crystal  space group  case  method  remark  result  expt.
R-3 Ba2BiSbO6(10-11) on P-3m1 MgAl2C2(0001)  -  -  r2SCAN+rVV10  -  interface separation energy 0.75 J m-2; shortest interatomic distance across the interface 1.90 Å; interface dipole potential -1.78 eV  -
LiAgCl2  P-4m2  -  HSE06  -  calculated max. energy gap near EF 4.066 eV; calculated HOMO-LUMO gap 4.066 eV  -
K3Ag3Bi2  R-3m  -  r2SCAN+rVV10  -  mean net atomic charge of K from Bader analysis 0.75 e; mean net atomic charge of Ag from Bader analysis -0.23 e; mean net atomic charge of Bi from Bader analysis -0.78 e  -
Ca2Ni3Si5  Ibam  -  r2SCAN  -  interband contribution to ε2 at 3 eV 12; interband contribution to ε2 at 5 eV 9.1  -
Ti3ScCo4Ge7  I4/mmm  random alloy  r2SCAN  -  alloy mixing energy E_mix 3.1 meV per atom; Ω (regular solution model) 0.061 eV per shared site; net spin moment ms 0.00 μB per atom; mass per unit volume 7.36 g/cc; relative volume of mixing ΔV_mix/V_Vegard -0.2 %  -
Hf5Zn4  I4/mmm  -  r2SCAN  -  bulk modulus B0 122 GPa  -
Sr2NiRhSn4  Amm2  -  r2SCAN  -  elastic tensor component C11 104 GPa; elastic tensor component C12 67.5 GPa; elastic tensor component C13 32.1 GPa; elastic tensor component C22 117 GPa; elastic tensor component C23 38.9 GPa; elastic tensor component C33 72.5 GPa  -
Ti₈C₄O₃N  R-3m, rhombohedral  -  r2SCAN  -  interband contribution to ε2 at 3 eV 6.0; interband contribution to ε2 at 5 eV 9.0  -
TiZnF₆  R-3, rhombohedral  mobile electrons  HSE06 with spin–orbit coupling  The electrons are so heavy that they may hop rather than move in bands, which the calculation assumes  (S²σ/τ)_max at T = 300 K 8.0 ×10¹⁰ W/(m K² s); (S²σ/τ)_max at T = 600 K 5.4 ×10¹⁰ W/(m K² s); (S²σ/τ)_max at T = 900 K 3.8 ×10¹⁰ W/(m K² s)  -
melt-quenched amorphous (SiO₂)₀.₉₀₁(Al₂O₃)₀.₀₅₅(P₂O₅)₀.₀₄₄  -  -  r2SCAN+rVV10  a learned potential made the glass  κ_min (Cahill-Pohl, 300 K) 1.1 W/(m K); high-temperature amorphous limit of thermal conductivity (Cahill–Pohl) 1.2 W/(m K); longitudinal acoustic velocity 6.00 km s⁻¹; shear sound velocity 3.53 km s⁻¹  -
NiSc₂Ge  P2₁/m, monoclinic  -  r2SCAN  -  interband contribution to ε2 at 3 eV 11; interband contribution to ε2 at 5 eV 8.6  -
ZnSiO₃  Amm2, orthorhombic  -  PBEsol  -  lowest optical-branch frequency at the BZ center (negative for an imaginary mode) 73.11 cm^-1; orientationally averaged electronic relative permittivity εr,∞ 2.904; directionally averaged long-wavelength refractive index 1.704  ZnSiO3 (amorphous): refractive index 1.65 (at 589 nm)
NbAu₃Te₂Se₂  Cmm2, orthorhombic  -  r2SCAN+rVV10  -  formation energy per atom -0.3 eV atom⁻¹  -
SrMg2Pd  Cmcm  on the lattice of SrMg2Cu  LDA  doubtful: the k-mesh, or the interpolation on it, may be too coarse  average DOS within approximately ±0.2 eV of the Fermi level 0.626 states/eV per atom  -
SrO  P63/mmc  -  r2SCAN  -  E(VB) − E(VB−1) 0.21 eV  -
Y2MnCrO6  P21/c  at 600 K  r2SCAN+U  -  lattice heat conductivity 3.8 W/(m K); monoisotopic lattice thermal conductivity 3.8 W/(m K); phonon thermal conductivity κph in grains of size 100 nm 3.1 W/(m K); lattice thermal diffusivity αL 1.1 mm²/s; volumetric heat capacity at constant volume 3.47 MJ/(m³ K); heat-capacity-weighted anharmonic linewidth-to-frequency ratio in percent 3.4  -
HgAs₂O₆  P-31m, trigonal  -  r2SCAN+rVV10  -  calculated band gap 1.5 eV  -
CuNi₃  Pmm2, orthorhombic  -  r2SCAN  -  average QTAIM atomic volume of Ni 10.8 Å3; average QTAIM atomic volume of Cu 10.6 Å3  -
ZnMoNb₂  P4/mmm, tetragonal  -1.5% uniaxial strain parallel to [110]  BEEF-vdW  -  lowest optical-branch frequency at the BZ center (negative for an imaginary mode) 131.4 cm^-1  -
Cr₂LiRb₃Br₉  P-3m1, trigonal  -  r2SCAN+U+rVV10  -  average QTAIM atomic volume of Rb 28.1 Å3; average QTAIM atomic volume of Li 3.8 Å3; average QTAIM atomic volume of Cr 11.0 Å3; average QTAIM atomic volume of Br 35.3 Å3  -
Mn2TiO6  P-31m  -  r2SCAN+U  -  root-mean-square displacement of Mn along one axis at 298 K 0.050 Å; root-mean-square displacement of Ti along one axis at 298 K 0.060 Å; root-mean-square displacement of O along one axis at 298 K 0.063 Å  -
CuSr₂F₆  I4/mmm, tetragonal  -  r2SCAN+U  -  Cu NQCC (absolute value) 139 MHz; highest ν_NQR(Cu) 69.4 MHz  -
CsCl-type InRh  Pm-3m, cubic  Si dopant on an In site, 3.7% Si substitution  r2SCAN  -  lattice parameter a 3.196 Å; ⟨d⟩ from the doped site to its 8 NNs 2.586 Å; change in cell volume per atom -0.718 %  -
SnWO₄(010) on 4H SiC(11-20)  -  -  r2SCAN+rVV10  -  interface separation energy 0.952 J m-2; shortest interatomic distance across the interface 2.31 Å; interface dipole potential -0.504 eV  -
Pd₂UGe₂  I4/mmm, tetragonal  -  LDA  -  net spin moment 0.0 μB per atom  -
Zn₂PdZr  P2₁/m, monoclinic  -  r2SCAN  -  shortest Zn–Zn distance 2.46 Å; minimum palladium–zinc bond distance d_min 2.54 Å; minimum zirconium–palladium bond distance d_min 2.72 Å  -
Cu₂BaO₃  Cmmm, orthorhombic  (001) in-plane biaxial strain of +1%  PBEsol+DMFT  -  maximum long-time d-shell magnetic moment in the paramagnetic phase 0.802 Bohr magnetons; largest unscreened (instantaneous) d-shell local moment 0.924 Bohr magnetons  -
In₃La₂Ge₃  Pmmm, orthorhombic  -  r2SCAN  -  ρλ along the worst axis 12.6 ×10⁻¹⁶ Ω m²  -
NbBiBa₂O₆  R-3, rhombohedral  -  HSE06  -  calculated band gap 3.2 eV  NbBiBa2O6 (double perovskite, R-3): band gap 2.8 eV (film, 300 K, UV-vis-NIR absorption)
CaTiSiO₅(100) on hexagonal CdSe(10-10)  -  -  r2SCAN+rVV10  -  interface separation energy 0.524 J m-2; shortest interatomic distance across the interface 2.24 Å; interface dipole potential -0.552 eV  -
Hf6CrGa2  P-62m  -  r2SCAN  -  net spin moment 0.0 μB per atom  -
LiRbTe  P4/nmm, tetragonal  -  PET-OMat-S (machine-learned potential)  -  lowest optical-branch frequency at the BZ center (negative for an imaginary mode) 57.11 cm^-1; directionally averaged lattice thermal conductivity κL at 300 K 1.545 W/(m K); κL (⊥ c, 300 K) 1.882 W/(m K); c-axis lattice thermal conductivity at 300 K 0.873 W/(m K); direction-averaged lattice contribution to the thermal conductivity at 300 K with every element isotopically pure 1.576 W/(m K)  -